DFT results

Ag7Zn2GaSn2 (Cmmm)
functional: r2SCAN meta-GGA
N(EF) with SOC: 0.32 per eV per atom

Sr3FeN3 (P6_3/m), at 600 K
functional: r2SCAN meta-GGA
remark: metallic, and in good metals electrons carry most of the heat; the lattice part leaves out scattering by electrons, so may be too high
phonon thermal conductivity along the a axis: 1.9 W/(m K)
b-axis lattice thermal conductivity: 1.9 W/(m K)
lattice thermal conductivity along [001]: 3.1 W/(m K)

In3GaSe2S2 (R3m), +2% biaxial strain in the (0001) plane
functional: r2SCAN+D3(BJ)
frequency of the lowest Γ-point optical mode (negative values denote imaginary frequencies): 20.19 cm-1

TaNbRhCu (Pmmm)
functional: r2SCAN meta-GGA
average partial charge on tantalum by Bader partitioning: 0.86 e
average partial charge on niobium by Bader partitioning: 0.81 e
average partial charge on rhodium by Bader partitioning: -1.16 e
average partial charge on copper by Bader partitioning: -0.52 e

V2Al (Cmcm)
functional: GAM
near-Fermi-level density of states (DOS, window half-width ≈ 0.2 eV): 0.936 states/eV per atom

Co4PdAl5 (P4/mmm)
functional: r2SCAN meta-GGA
density of states at the Fermi level: 0.29 per eV per atom

LiBaDyTe3 (Cmcm)
functional: r2SCAN+rVV10
cell volume per atom: 32 Å³/atom

(0001) dimolybdenum trioxide surface (R-3c)
functional: r2SCAN meta-GGA
workfunction: 4.6 eV

strontium pyrotantalate (Cmcm)
functional: r2SCAN meta-GGA
net spin moment: 0.0 μB per atom

dilanthanum trisulfide (Pnma)
functional: rev-vdW-DF2
unit-cell parameter a: 7.558 Å
unit-cell edge length b: 4.142 Å
unit-cell edge length c: 15.777 Å
experiment: a = 7.66, b = 4.22, c = 15.95 Å (diffraction, on the paper's own axes)

Rb3GaP2 (Ibam)
functional: r2SCAN+rVV10 shifted to the HSE06 gap
refractive index along the a axis at 589 nm: 3.06
index of refraction along b at a wavelength of 589 nm: 2.89
RI at 589 nm (along c): 2.92

K3La2InS6 (C2/m)
functional: r2SCAN+rVV10
electron effective mass for density of states calculations: 2.1 mₑ
effective density of states in the conduction band at 300 K: 7.8e+19 per cm³
energy separation between the two lowest conduction bands: 0.91 eV
mh: 2.5 mₑ
density-of-states mass md* for holes: 3.4 mₑ
VB effective density of states at 300 K: 1.6e+20 per cm³

Y6SbTe3S2 (C2/m)
functional: r2SCAN meta-GGA
E_form: -1.8 eV atom⁻¹

CdHg4STe4 (Imm2)
functional: r2SCAN meta-GGA
E_form: -0.3 eV atom⁻¹

Dy3TaO7 (C222_1)
functional: r2SCAN meta-GGA
maximum thickness-shear-mode (TSM) coupling coefficient k²: 0.2 %
largest effective transverse piezoelectric coefficient of a clamped film: 0.27 C/m2
largest energy harvesting figure of merit e31,f²/ε: 0.37 GPa

YI2Cl (C2/m)
functional: r2SCAN+rVV10 shifted to the HSE06 gap
principal index of refraction at λ = 589 nm with vibration direction 46° from c: 1.97
index of refraction along b at a wavelength of 589 nm: 1.99
real part of the refractive index at 589 nm with the electric field 28° off the a axis: 2.08

C10H18CaO5 (P-1), hole-type charge carriers
functional: r2SCAN+SOC
remark: The holes are so heavy that they may hop rather than move in bands, which the calculation assumes
thermoelectric power at 900 K and a carrier density of 1e+18 cm⁻³: 882 uV/K
thermoelectric power at 900 K and a carrier density of 1e+19 cm⁻³: 683 uV/K
thermoelectric power at 900 K and a carrier density of 1e+20 cm⁻³: 484 uV/K
thermoelectric power at 900 K and a carrier density of 1e+21 cm⁻³: 283 uV/K

Cu7MgP8N16 (I-4), no spin
functional: B3LYP
calculated electronic band gap: 0.0 eV

Sr2MnO3F (P4/nmm)
functional: r2SCAN+U and HSE06
highest polar longitudinal optical phonon frequency: 736 cm-1

AuIn8Bi2 (C2/m)
functional: r2SCAN meta-GGA
N(EF) with SOC: 0.42 per eV per atom

LaCu3Zn (I4mm)
functional: r2SCAN meta-GGA
real part ε1 of the complex permittivity for 633 nm light: -12
imaginary relative permittivity (2nk) at 633 nm: 13

Y2Co(SO4)2(TeO3)2 (P-1)
functional: r2SCAN+U
C24: 1.3 GPa
C25: -11.1 GPa
C26: -2.3 GPa
C34: 9.0 GPa
C35: -4.6 GPa
C36: 11.5 GPa

Fe5O(PO4)3 (P2_1/m)
functional: r2SCAN+U shifted to the HSE06 gap
calculated onset–gap separation (E_onset − E_gap): 0.15 eV
photon energy hν at the 10 per micron onset of direct absorption: 4.17 eV
absorption coefficient at 589 nm from direct transitions: 1.5 per μm
maximum theoretical PV efficiency for a 0.5-micrometer-thick absorber (direct absorption only): 13.9 %

Ni5Pt7 (Pmmm)
functional: r2SCAN meta-GGA
worst-axis resistivity scaling figure of merit ρ0 × λ: 12.2 ×10⁻¹⁶ Ω m²
current spin polarization: 26 %